[PBE+D3(BJ)] wurtzite beryllium sulphide: hole effective mass (harmonic mean over directions) = 0.580 m_e
[LDA] zinc blende aluminum arsenide [F-43m], -1.2% [110] uniaxial strain: hole effective mass (harmonic mean over directions) = 0.238 m_e
[rev-vdW-DF2] KLiTe [P4/nmm], P = 2 GPa (remark: doubtful): hole effective mass (harmonic mean over directions) = 0.604 m_e
[r2SCAN] 6H-SiC [P63mc], +3% uniaxial strain along [0001]: hole effective mass (harmonic mean over directions) = 0.664 m_e, elastic strain energy = 15.48 meV atom⁻¹, uniaxial normal stress (compression negative) = 16.03 GPa; vs measured: unstrained SiC (6H, P63mc): hole mass 1 m_e (single overall value)
[r2SCAN+D3(BJ)] InGa3Se3S [P3m1], ε_biax = +2% in the (0001) plane: hole effective mass (harmonic mean over directions) = 0.285 m_e, elastic strain energy = 6.681 meV atom⁻¹, average in-plane normal stress (+ tensile, − compressive) = 2.141 GPa
[LDA] TiSiC2 [P3m1], +2% uniaxial deformation along [0001], cell otherwise fixed: hole effective mass (harmonic mean over directions) = 0.327 m_e, elastic strain energy = 2.472 meV atom⁻¹, uniaxial normal stress (compression negative) = 3.838 GPa
[WC] half-Heusler TiNiGe [F-43m]: hole effective mass (harmonic mean over directions) = 0.874 m_e
[r2SCAN] CdHgTe2 [P3m1]: hole effective mass (harmonic mean over directions) = 0.096 m_e
[r2SCAN] NaLaAsI [P4/mmm] (remark: doubtful): hole effective mass (harmonic mean over directions) = 0.227 m_e
[PBEsol] ScGaN2 [P3m1], ε_biax = +2% in the (0001) plane: hole effective mass (harmonic mean over directions) = 1.028 m_e, G_VRH = 54.76 GPa, VRH Young's modulus = 145.3 GPa, second-order elastic constant C11 = 244.3 GPa, second-order elastic constant C12 = 114.7 GPa
[PBEsol] CsKAl2F8 [P-4m2], (1+1) SL: hole effective mass (harmonic mean over directions) = 4.797 m_e
[r2SCAN] zinc blende aluminium phosphide [F-43m], ε_biax = -0.8% in the (001) plane: hole effective mass (harmonic mean over directions) = 0.389 m_e, elastic strain energy = 1.162 meV atom⁻¹, average in-plane normal stress (+ tensile, − compressive) = -1.143 GPa
[LDA] Li8TeS3 [Pm-3m]: hole effective mass (harmonic mean over directions) = 0.607 m_e
[PBEsol] cubic potassium bismuthide [Fm-3m], P = 0.5 GPa (remark: doubtful): hole effective mass (harmonic mean over directions) = 0.192 m_e
[rev-vdW-DF2] Ge2SeTe, 2D sheet, in-plane uniaxial ε = +2%, ⊥ shortest lattice translation: hole effective mass (harmonic mean over directions) = 0.145 m_e, elastic strain energy = 1.178 meV atom⁻¹, uniaxial membrane stress (negative in compression) = 0.830 N/m
[GLLB-SC] HfTi2SiO8 [Pm], +3% uniaxial deformation along [010], cell otherwise fixed: hole effective mass (harmonic mean over directions) = 2.062 m_e
[SCAN] CsKH2F4 [I422]: hole effective mass (harmonic mean over directions) = 2.865 m_e
[rSCAN] SiGe [P3m1], [1-100]–[0001] shear strain: +0.75%: hole effective mass (harmonic mean over directions) = 0.166 m_e
[vdW-DF-cx] galena (lead sulphide): hole effective mass (harmonic mean over directions) = 0.128 m_e; vs measured: hole mass 0.1 m_e (halite, density-of-states)
[PBE] calcium fluoride [Fm-3m], ε_biax = -3% in the (001) plane: hole effective mass (harmonic mean over directions) = 1.892 m_e, elastic strain energy = 14.18 meV atom⁻¹, average in-plane normal stress (+ tensile, − compressive) = -5.601 GPa
[PBEsol] α-B [R-3m], -2.4% biaxial strain in the (10-10) plane: hole effective mass (harmonic mean over directions) = 0.272 m_e, elastic strain energy = 15.59 meV atom⁻¹, average in-plane normal stress (+ tensile, − compressive) = -15.09 GPa; vs measured: unstrained B (β-rhombohedral, R-3m): hole mass 1.8 m_e
[WC] O3-NaRhO2, ε_biax = -1.5% in the (0001) plane: hole effective mass (harmonic mean over directions) = 3.613 m_e, elastic strain energy = 4.663 meV atom⁻¹, average in-plane normal stress (+ tensile, − compressive) = -4.656 GPa
[GLLB-SC] half-Heusler HfPdSn [F-43m]: hole effective mass (harmonic mean over directions) = 0.492 m_e
[PBE] InAl2As2Sb [I-4m2], lattice parameters set to GaAl2As2Sb values: hole effective mass (harmonic mean over directions) = 0.159 m_e
[LDA (VWN)] CaZn2P2 [P-3m1], -3% uniaxial deformation along [0001], cell otherwise fixed: hole effective mass (harmonic mean over directions) = 0.232 m_e
[PBEsol] Cs2AgBiBr6 [Fm-3m]: hole effective mass (harmonic mean over directions) = 0.347 m_e, G_VRH = 9.59 GPa, VRH Young's modulus = 25.72 GPa, second-order elastic constant C11 = 46.04 GPa, second-order elastic constant C12 = 17.28 GPa; vs measured: Young's modulus 22.6 GPa, C11 44.52 GPa (single crystal, inelastic X-ray scattering), C12 19.4 GPa (single crystal, 293 K, Brillouin light scattering)
[r2SCAN] Al3P2As [I-4m2]: hole effective mass (harmonic mean over directions) = 0.332 m_e
[PBEsol] HfWO5 [Pmn21] (remark: doubtful): hole effective mass (harmonic mean over directions) = 3.191 m_e
[GFN1-xTB (tight binding)] GaB4P5 [Cm]: hole effective mass (harmonic mean over directions) = 0.247 m_e, G_VRH = 92.48 GPa, VRH Young's modulus = 224.4 GPa, Poisson's ratio (Voigt–Reuss–Hill average) = 0.213, empirical Vickers hardness estimate = 13.96 GPa
[PBEsol] zinc-blende GaP [F-43m], at 8 GPa: hole effective mass (harmonic mean over directions) = 0.228 m_e, G_VRH = 55.39 GPa, VRH Young's modulus = 143.8 GPa, second-order elastic constant C11 = 168.0 GPa, second-order elastic constant C12 = 94.05 GPa; vs measured: GaP (F-43m) at ambient pressure: hole mass 0.5 m_e (mean value), shear modulus 56.5 GPa, Young's modulus 142 GPa, C12 62.53 GPa (single crystal, 300 K); GaP (zinc blende, F-43m) at ambient pressure: C11 140.5 GPa (300 K)
[LDA] α-beryllium chloride [Ibam]: hole effective mass (harmonic mean over directions) = 2.454 m_e
[LDA] beta-sodium azide, +1% [0001] uniaxial strain: hole effective mass (harmonic mean over directions) = 2.009 m_e, elastic strain energy = 0.389 meV atom⁻¹, uniaxial normal stress (compression negative) = 0.958 GPa